Simulation summary

r2SCAN with HSE06 band edges run on Tl on CdSe(10-10) (remark: this method failed a lab check: a barrier's change between two contacts on one III–V crystal; this method failed a lab check: a barrier's change between two nitrides or other such compounds on Si or Ge) finished: φ_Bn = 0.12 eV, φ_Bp = 1.29 eV
r2SCAN with spin–orbit coupling run on CoPt2 (I41/amd) finished: μ₀M_spin = 0.79 T
r2SCAN run on Ni₂₃ReSi₈ (P4/mmm, tetragonal) finished: shear modulus G = 114 GPa, tensile modulus = 296 GPa
r2SCAN with HSE06's shift run on 41TiO₂–31SrO–28ZrO₂ glass (mol%) (remark: a learned potential made the glass) finished: theoretical Tauc gap = 4.558 eV, n at 633 nm = 2.082
r2SCAN+U shifted to the HSE06 gap run on BaO₈V₃ (P-1, triclinic) finished: E_onset (direct absorption, α = 1/μm) = 2.82 eV, theoretical absorption threshold measured from the band-gap energy = 0.16 eV, E_onset (direct absorption, α = 10/μm) = 4.26 eV, direct optical absorption coefficient α at λ = 589 nm = 0.00 per μm, ideal solar cell efficiency for a 0.5 μm thick absorber with direct absorption only = 3.4 %
HSE06 with spin–orbit coupling run on MgS0.375Te0.625/CdSe on GaSb(001) finished: conduction band offset E_c(CdSe) − E_c(MgS₀.₃₇₅Te₀.₆₂₅) = -1.503 eV, valence band offset E_v(MgS₀.₃₇₅Te₀.₆₂₅) − E_v(CdSe) = 0.123 eV, theoretical band gap E_g of MgS₀.₃₇₅Te₀.₆₂₅ = 2.769 eV, theoretical band gap E_g of CdSe = 1.388 eV
HSE06 run on Br₂CaCl₄KSb (C2, monoclinic) finished: theoretical VBM–CBM gap = 4.17 eV
r2SCAN+rVV10 run on Mg₂N₂Sr (P-3m1, trigonal) finished: compression modulus = 104 GPa
r2SCAN run on Mo6FeRh3N2 (P21) finished: magnetic moment at the Fe site = 3.09 μ_B
r2SCAN run on Cs₂HPO₄·2H₂O (P2₁/c, monoclinic) finished: mean Bader basin volume V_Bader of Cs = 35.1 Å³, mean Bader basin volume V_Bader of H = 1.7 Å³, mean Bader basin volume V_Bader of P = 3.0 Å³, mean Bader basin volume V_Bader of O = 18.1 Å³
r2SCAN shifted to the HSE06 gap run on AgGe₂MgO₆ (C2/c, monoclinic) finished: theoretical absorption threshold measured from the band-gap energy = 0.02 eV, direct optical absorption coefficient α at λ = 589 nm = 7.6 per μm, ideal solar cell efficiency for a 0.5 μm thick absorber with direct absorption only = 18.8 %
a hybrid's calculation of manganese's light (HSE06 ΔSCF on r2SCAN+U's structure, scaled to measurement) run on AlCaNaO₇Si₂ (P2₁, monoclinic) finished: Mn²⁺ photoluminescence (PL) energy = 2.061 eV
r2SCAN run on InPdPt₂Sn₂Y₃ (Amm2, orthorhombic) finished: In quadrupolar coupling constant C_Q (absolute value) = 117 MHz, highest zero-field quadrupole resonance frequency of the In nuclei = 19.5 MHz, main component V_zz of the EFG tensor at Sn = -6.86 ×10²¹ V/m², (V_xx − V_yy)/V_zz at the Sn site = 0.32
r2SCAN run on PdRh₃Zn₄ (I4/mmm, tetragonal) finished: bare Drude plasma energy = 5.27 eV, smallest eigenvalue of the unscreened plasma frequency tensor = 4.89 eV, lowest plasmon excitation energy = 19.11 eV, plasmonic FOM (−Re ε/Im ε) at 633 nm = 0.12, solar-weighted absorptance of an optically thick sample = 38 %, visible light transmittance of a 10 nm film = 27 %
r2SCAN+U run on hexagonal Cs₂F₆FeNa finished: average on-site harmonic force constant for cesium = 39 N/m, average on-site harmonic force constant for sodium = 64 N/m, average on-site harmonic force constant for iron = 336 N/m, average on-site harmonic force constant for fluorine = 90 N/m
HSE06 run on LiPuBe2H8 (P-3) finished: theoretical VBM–CBM gap = 1.62 eV